{"formula": "NiAs-type MoN(0001) slab", "sg": "P63/mmc, No. 194", "case": "terminated by half a plane of N over Mo", "xc": "r2SCAN meta-GGA", "perpendicular relaxation of the outermost nitrogen atoms away from the slab's central plane [Å]": -0.28}
{"formula": "Li2PdBr6", "sg": "P-31m, No. 162", "case": "sheet, N = 2 layers", "xc": "r2SCAN+D3(BJ)", "energy of cleavage [J m-2]": 0.20}
{"formula": "RbAgCu2Cl4", "sg": "I222, No. 23", "xc": "HSEsol, of the electrons alone, at long wavelengths", "n_max − n_min": 0.089, "optical index n": 1.741}
{"formula": "rock-salt YbSe", "sg": "Fm-3m", "experiment": "formation enthalpy -443.9 kJ/mol, or -2.3004 eV/atom (298 K)", "xc": "LAK", "enthalpy of formation [eV/atom]": -2.12}
{"formula": "V2O3", "sg": "Ia-3", "experiment": "ordered moment 0.71 μB (cubic bixbyite, for V, 4 K, neutron powder diffraction)", "xc": "HSE06 hybrid DFT", "largest site-resolved magnetic moment [Bohr magnetons]": 1.54, "spontaneous magnetization [T]": 0.00, "energy change from FM to the most stable non-FM ordering [meV per magnetic atom]": -12}
{"formula": "La2Ru5Ga9", "sg": "I4/mmm", "xc": "r2SCAN meta-GGA", "average partial charge on lanthanum by Bader partitioning [e]": 1.37, "average partial charge on ruthenium by Bader partitioning [e]": -0.68, "average partial charge on gallium by Bader partitioning [e]": 0.08}
{"formula": "Rb4RhO4", "sg": "I4/m, No. 87", "xc": "r2SCAN shifted to the HSE06 gap", "long-wavelength refractive index": 1.88, "ε_∞": 3.53, "n(589 nm)": 2.02, "birefringence in the long-wavelength limit": 0.312, "birefringence at a wavelength of 589 nm": 0.420, "absorption threshold for vertical transitions at α = 1 μm⁻¹ [eV]": 2.71}
{"formula": "Ba3Gd2O5(O2)", "sg": "C2/m", "xc": "r2SCAN meta-GGA", "net magnetization [μ_B/atom]": 0.00}